r2SCAN predicts that a Sr2As(100) slab (space group I4/mmm, tetragonal) (9.5 Å film) has a work function Φ of 2.38 eV. r2SCAN gives MoFeP2 (space group P63/mmc, hexagonal) a volume-normalised absorption cross-section of a small spherical particle in water over 400–700 nm of 11 μm²/μm³ and a volume-normalised absorption cross-section of a small spherical particle in water over 700–1350 nm of 5.4 μm²/μm³. r2SCAN gives a MnGa2(102) slab (space group P4/mmm, tetragonal) a work function Φ of 4.46 eV. HSE06+SOC predicts that electrons in the conduction band of SiTe2 (space group I-42d, tetragonal) has a maximum PF/τ at 300 K of 5.7 ×10¹⁰ W/(m K² s), a maximum PF/τ at 600 K of 15 ×10¹⁰ W/(m K² s) and a maximum PF/τ at 900 K of 26 ×10¹⁰ W/(m K² s). r2SCAN+U predicts that MgCoO3 (space group P-1, triclinic) has a 11 component of the elastic stiffness tensor in Voigt notation of 343 GPa, a 12 component of the elastic stiffness tensor in Voigt notation of 136 GPa, a 13 component of the elastic stiffness tensor in Voigt notation of 106 GPa, a 22 component of the elastic stiffness tensor in Voigt notation of 334 GPa, a 23 component of the elastic stiffness tensor in Voigt notation of 110 GPa and a 33 component of the elastic stiffness tensor in Voigt notation of 286 GPa. r2SCAN gives Zr2GaGe3 (space group Amm2, orthorhombic) a superconducting Tc (mu* = 0.10) of 0.00 K and a superconducting Tc (mu* = 0.16) of 0.00 K. r2SCAN+SOC gives Hf4Zn5GaAl6 (space group Cm, monoclinic) (far pair) (remark: doubtful: it includes the strain energy of another functional's geometry) a pair interaction energy E_int (negative values indicate attraction) of 0.038 eV. r2SCAN predicts that wurtzite MgS (space group P63mc) has a self-trapping energy of the hole polaron of 0.37 eV and a separation between the STH level and the top of the valence band of 1.89 eV. r2SCAN predicts that La2Pd4GaAs3 (space group P-4m2) has an ε2 at 3 eV excluding the intraband (Drude) term of 9.8 and an ε2 at 5 eV excluding the intraband (Drude) term of 7.5. r2SCAN gives SbO2(OH) (space group Fdd2) an effective electron mass in the a direction of 0.30 m_0, an electron effective mass along [010] of 0.34 m_0 and a me*[001] of 0.35 m_0. r2SCAN predicts that Mg2TiNi2 (space group P-3m1, trigonal) has a net magnetic moment μ of 0.00 μ_B/atom. HSE06 predicts that monazite-type PrVO4 (remark: 4f levels left out) has a calculated band gap of 5.10 eV. As measured, PrVO4 (I41/amd) has a band gap of 3.06 eV (optical absorption). r2SCAN+rVV10 predicts that the orthorhombic TiGe2(111)/tetragonal RuO2(110) interface has an ideal work of separation (W_sep) of 2.20 J m-2, a d_min (film–substrate) of 1.82 Å and a contact potential difference Φ(TiGe2) − Φ(RuO2) of -1.05 eV. a thermal average over PBEsol's bands (fitted to HSE06's, with spin-orbit coupling) predicts that Zn2GeSiAs4 (space group I-4) (carriers: electrons) has a m*_cond (electrons, HSE06 bands) of 0.201 m_0. PBEsol gives RuCo3NiAg3 (space group P1, triclinic) (P1 order with 40% unlike pairs) a cell volume per atom of 13.2 Å³ per atom. r2SCAN+U shifted to the HSE06 gap predicts that Cr(SeO3)2 (space group P21/c, monoclinic) has a long-wavelength refractive index of 2.14, a high-frequency dielectric constant of 4.56, a RI at 589 nm of 2.65, a long-wavelength Δn of 0.107, a birefringence (λ = 589 nm) of 0.447 and a direct absorption edge (α = 1 μm⁻¹) of 2.02 eV. AM05 gives Li2ScGaTe4 (space group I-4, tetragonal) (remark: doubtful: it includes the strain energy of another functional's geometry) a heat of formation of -0.75 eV/atom. r2SCAN+U predicts that Li4ScUO6 (space group C2, monoclinic) has an energy offset ΔE to the next same-spin valence band of 1.42 eV and a splitting between the highest spin-up and highest spin-down valence states of 1.38 eV. HSE06 predicts that Sr2CuF6 (space group Pba2, orthorhombic) has a largest sphere-integrated Cu moment magnitude of 0.83 μ_B. r2SCAN predicts that Cu10GaAl6 (space group P-31m, trigonal) has an ε2 at 0.5 eV excluding the intraband (Drude) term of 94, an ε2 at 0.75 eV excluding the intraband (Drude) term of 35, an ε2 at 1 eV excluding the intraband (Drude) term of 20, an ε2 at 1.25 eV excluding the intraband (Drude) term of 27, an ε2 at 1.5 eV excluding the intraband (Drude) term of 27 and an ε2 at 2 eV excluding the intraband (Drude) term of 23. r2SCAN gives AuZr2O2 (space group I4/mmm, tetragonal) an ε2 at 3 eV excluding the intraband (Drude) term of 3.8 and an ε2 at 5 eV excluding the intraband (Drude) term of 11. r2SCAN+U+rVV10 gives Mn5Ge3Br16 (space group Cm, monoclinic) a distance to the convex hull of 23 meV/atom and a theoretical density of 4.41 g/cm3. r2SCAN gives Y3Pt4Zn2 (space group C2/m, monoclinic) a 46 component of the elastic stiffness tensor in Voigt notation of 4.6 GPa. r2SCAN gives MgRuAl11 (space group C2/m, monoclinic) an unscreened Drude ħω_p of 5.36 eV, a smallest principal value of unscreened ħω_p of 4.50 eV, a lowest-energy plasmon of 16.36 eV, a localized surface plasmon resonance quality factor −ε1/ε2 at 633 nm of 0.51, an opaque-surface solar absorptance α_sol of 25 % and a luminous transmittance T_lum for a 10 nm thin film of 11 %.